Computed values

tetragonal RuMnP (P4/nmm, no. 129)
functional: r²SCAN+rVV10
average volume per atom: 14 Å³ per atom

Mg2PtGe (P63/mmc)
functional: DFT-r2SCAN
average volume per atom: 18 Å³ per atom

trigonal AlMoN2 (P3m1, no. 156)
functional: DFT (LDA)
average volume per atom: 11 Å³ per atom

hexagonal SrKCO3F (P-6m2, no. 187), +1.5% uniaxial deformation along [0001]
functional: CHGNet 0.3.0 (machine-learned potential)
average volume per atom: 17 Å³ per atom
experimental value: unstrained SrKCO3F (P-6m2): volume = 16.07 Å³/atom (293 K, diffraction)

rhombohedral MoVTiC2 (R3m, no. 160)
functional: PET-OMat-S (machine-learned potential)
average volume per atom: 11 Å³ per atom

hexagonal lead telluride (PbTe) (P63/mmc, no. 194)
functional: r²SCAN+rVV10
average volume per atom: 35 Å³ per atom
experimental value: PbTe (Fm-3m): volume = 33.61 Å³/atom (298 K, diffraction)

β-Cu2BaS2
functional: DFT-PBEsol
average volume per atom: 18 Å³ per atom
experimental value: Cu2BaS2 (Pnma): volume = 19.67 Å³/atom (diffraction)

4H-silver, -3% biaxial strain parallel to (0001)
functional: DFT (LDA)
average volume per atom: 16 Å³ per atom
experimental value: unstrained Ag (P63/mmc): volume = 18.04 Å³/atom (diffraction)

Ag2CoF5 (C2/c)
functional: DFT-r2SCAN
average volume per atom: 13 Å³ per atom

rhombohedral BiOAt (R-3m, no. 166)
functional: r²SCAN+rVV10
average volume per atom: 26 Å³ per atom

rhombohedral AlScGaInS6 (R3, no. 146)
functional: SevenNet-l3i5 (machine-learned potential)
average volume per atom: 20 Å³ per atom

KNa4I4Cl (I4/m)
functional: r²SCAN+rVV10
average volume per atom: 33 Å³ per atom